Simulation summary

C14H20CuF12N2O2 in P2/c, #13, P = 1.5 GPa
functional: HSE03
largest local magnetic moment (spin contribution): 0.660 μB

KBiCu2S3 in P-1, #2
functional: r²SCAN
bulk modulus: 34 GPa

RuIr2Co in I-4m2, #119, Ag-on-Ir substitution (Ag_Ir) (site 1 of 2), sublattice concentration 1/16
functional: BLYP
density of states N(E) averaged over approximately EF ± 0.4 eV: 1.274 states/eV per atom
total spin moment ms of the cell: 0.028 μB

AlNbO4 in P2_12_12, #18, (100)-plane biaxial strain: +1%
functional: PBEsol
strain energy Es: 1.963 meV/atom
mean in-plane stress (negative in compression): 3.363 GPa

La3Al2VO9 in C2/m, #12
functional: r²SCAN+U
calculated min. direct gap: 1.26 eV

LiCa2InCl6 in R3, #146
functional: r²SCAN+rVV10
conduction-band density-of-states effective mass: 1.1 m_0
CB effective density of states at 300 K: 2.9e+19 cm^-3
energy separation to the next conduction band: 1.25 eV
effective hole mass: 4.5 m_0
m*_DOS,h: 9.5 m_0
Nv at 300 K: 7.4e+20 cm^-3

C5H9NO in P2_1/c, #14
functional: r²SCAN+rVV10
number of 2p electrons per carbon atom in filled states: 2.8
occupied C 2p band centre relative to the VBM: -4.83 eV
number of 1s electrons per hydrogen atom in filled states: 0.7
occupied H 1s band centre relative to the VBM: -4.81 eV
number of 2p electrons per oxygen atom in filled states: 4.7
occupied O 2p band centre relative to the VBM: -2.68 eV

CuMg2GaS4 in I-42m, Mg vacancy
functional: r²SCAN with HSE06 band edges
remark: further charges may be stable
(−2/−1) charge transition level above the VBM: 1.54 eV
(−2/−1) charge transition level below the CBM: 1.41 eV

Nb12IrSn3 in Pmmm
functional: r²SCAN
ε″ (interband, 0.5 eV): 116
ε″ (interband, 0.75 eV): 69
ε″ (interband, 1 eV): 52
ε″ (interband, 1.25 eV): 46
ε″ (interband, 1.5 eV): 37
ε″ (interband, 2 eV): 30

TaCo3CuAs4 in P2_1/m, #11
functional: r²SCAN+rVV10
remark: the magnetic order is undecided
magnetic moment: 0.1 μ_B/atom

Zr7Ta in Fm-3m, #225
functional: r²SCAN
Zr–Ta nearest-neighbor distance: 3.17 Å
shortest Zr–Zr bond length: 3.17 Å

AgCu2MgO2(SeO4)2 in P1, #1
functional: r²SCAN
K/G: 2.53
vl: 4.17 km/s
sound velocity vT (shear mode): 2.12 km/s
mean acoustic wave velocity: 2.38 km/s
characteristic Debye temperature Θ: 299 K
κph,min: 0.83 W/mK

Re3Tc in P6_3/mmc, #194
functional: r²SCAN
volume: 15 Å³ per atom

Tl3Bi2CrTe6 in C2/m
functional: r²SCAN+rVV10
calculated band gap in the presence of spin-orbit coupling: 0.00 eV

CaCo2Ni3 in Cmmm, #65
functional: PBEsol+DMFT at 600 K with a fixed double counting
relative DMFT spectral weight of the magnetic ions at the poorer gap edge (taken as 0 for no gap or a gap set by a wide band): 0.00 %
DMFT average long-lived local moment per Co atom: 0.95 μB

BaZn3GeN4 in Cm, #8
functional: r²SCAN with the gap of HSE06, with independent particles
imaginary part of the film's refractive index at 193 nm: 1.29
real part of the film's complex refractive index at 193 nm: 2.59

Zr3AgGa3 in C2/m
functional: r²SCAN
elastic modulus c44: 89.2 GPa
elastic modulus c55: 69.3 GPa
elastic modulus c66: 80.4 GPa
elastic modulus c15: 4.8 GPa
elastic modulus c25: -1.4 GPa
elastic modulus c35: -0.5 GPa

AuOF in R-3, holes
functional: HSE06 + spin-orbit coupling
remark: The holes are so heavy that they may hop rather than move in bands, which the calculation assumes
Seebeck coefficient at 300 K and a carrier concentration of 1e+18 cm⁻³: 728 uV/K
Seebeck coefficient at 300 K and a carrier concentration of 1e+19 cm⁻³: 530 uV/K
Seebeck coefficient at 300 K and a carrier concentration of 1e+20 cm⁻³: 332 uV/K
Seebeck coefficient at 300 K and a carrier concentration of 1e+21 cm⁻³: 141 uV/K

K2AlF5 in P4/mmm, #123
functional: r²SCAN
volume: 16 Å³ per atom
experiment: volume 16.45 Å³/atom (diffraction)

Nb2O3 in C2/c, holes
functional: r²SCAN + spin-orbit coupling
remark: The undoped crystal's own electrons and holes change the coefficient by 10 μV/K or more up to 10²¹ per cm³ at 300 K, up to 10²¹ at 600 K and up to 10²¹ at 900 K, and the second set's often at heavier doping and lower temperature too. Those values, of which some even have their sign reversed, hang on the overlap, and on giving electrons and holes the same relaxation time. r2SCAN can close a real gap. HSE06 gives these bands no gap
(S²σ/τ)_max at T = 300 K: 0.018 ×10¹⁰ W/(m K² s)
(S²σ/τ)_max at T = 600 K: 0.042 ×10¹⁰ W/(m K² s)
(S²σ/τ)_max at T = 900 K: 0.070 ×10¹⁰ W/(m K² s)

Pb8S5Se3 in P2/m, neutral S vacancy (site 4 of 4), 32-atom cell
functional: HSE06
calculated energy gap between occupied and unoccupied states: 0.000 eV

LiSr2GeH in P21/m
functional: HSE06
calculated min. direct gap: 1.12 eV
calculated band gap in the presence of spin-orbit coupling: 1.08 eV

cubic BaF2 in Fm-3m, #225
functional: r²SCAN
specific heat capacity at 300 K: 0.409 kJ/(kg K)

ZnO in P6_3mc, #186
functional: r²SCAN
frequency ω of the strongest infrared-active mode: 392 cm-1
highest infrared intensity among the vibrational modes: 670 km/mol
sum of IR intensities: 1013 km/mol
max. polar LO freq.: 561 cm-1
experiment: ZnO (wurtzite, P63mc): zone-centre LO phonon 574 cm⁻¹ (A1, bulk sample, Raman spectroscopy)